Simulation summary

Ni$_3$(AsO$_4$)$_2$ (space group Cmce), T = 600 K by r2SCAN+U -> a-axis lattice thermal conductivity 7.1 W m⁻¹ K⁻¹, lattice contribution to the b-axis thermal conductivity 6.2 W m⁻¹ K⁻¹, phonon thermal conductivity parallel to c 7.8 W m⁻¹ K⁻¹
magnesium titanium nickel antimonide (MgTiNi$_2$Sb$_2$) (space group I$\bar{4}$2d), T = 300 K by DFT (r2SCAN) -> a-axis lattice thermal conductivity 11 W m⁻¹ K⁻¹, lattice contribution to the b-axis thermal conductivity 11 W m⁻¹ K⁻¹, phonon thermal conductivity parallel to c 10 W m⁻¹ K⁻¹ [lab value: MgTiNi2Sb2 (alloy, F-43m): thermal conductivity = 2.6 W/(m K) (300 K, less the electrons' part)]
vanadium oxide (VO$_2$) (space group Pnma), T = 600 K by r2SCAN+U -> a-axis lattice thermal conductivity 4.1 W m⁻¹ K⁻¹, lattice contribution to the b-axis thermal conductivity 5.0 W m⁻¹ K⁻¹, phonon thermal conductivity parallel to c 4.2 W m⁻¹ K⁻¹
barium cobalt rhenium oxide (Ba$_4$CoRe$_2$O$_{12}$) (space group R$\bar{3}$m), T = 300 K by r2SCAN+U -> κ$_{ph}$ 3.1 W m⁻¹ K⁻¹, isotopically pure lattice thermal conductivity 3.1 W m⁻¹ K⁻¹, κ$_{ph}$ with boundary scattering for 100 nm grains 2.5 W m⁻¹ K⁻¹, lattice component of thermal diffusivity 1.3 mm²/s, volumetric heat capacity at constant volume 2.40 MJ/(m³ K), heat-capacity-weighted anharmonic phonon linewidth as a percentage of frequency 2.1
yttrium scandium sulfide (YScS$_3$) (space group Pnma), T = 300 K by DFT (r2SCAN) -> a-axis lattice thermal conductivity 1.3 W m⁻¹ K⁻¹, lattice contribution to the b-axis thermal conductivity 3.9 W m⁻¹ K⁻¹, phonon thermal conductivity parallel to c 1.7 W m⁻¹ K⁻¹
ordered Mg$_{0.5}$Zn$_{0.5}$S (space group Pmn2$_1$), T = 300 K by DFT (r2SCAN) -> a-axis lattice thermal conductivity 17 W m⁻¹ K⁻¹, lattice contribution to the b-axis thermal conductivity 12 W m⁻¹ K⁻¹, phonon thermal conductivity parallel to c 15 W m⁻¹ K⁻¹
Ca$_3$SeO$_6$ (space group R$\bar{3}$), T = 300 K by DFT (r2SCAN) -> a-axis lattice thermal conductivity 9.2 W m⁻¹ K⁻¹, lattice contribution to the b-axis thermal conductivity 9.2 W m⁻¹ K⁻¹, phonon thermal conductivity parallel to c 8.3 W m⁻¹ K⁻¹
beryllium sulfide (BeS) (space group P4$_2$/mnm), T = 600 K by DFT (r2SCAN) -> a-axis lattice thermal conductivity 22 W m⁻¹ K⁻¹, lattice contribution to the b-axis thermal conductivity 22 W m⁻¹ K⁻¹, phonon thermal conductivity parallel to c 38 W m⁻¹ K⁻¹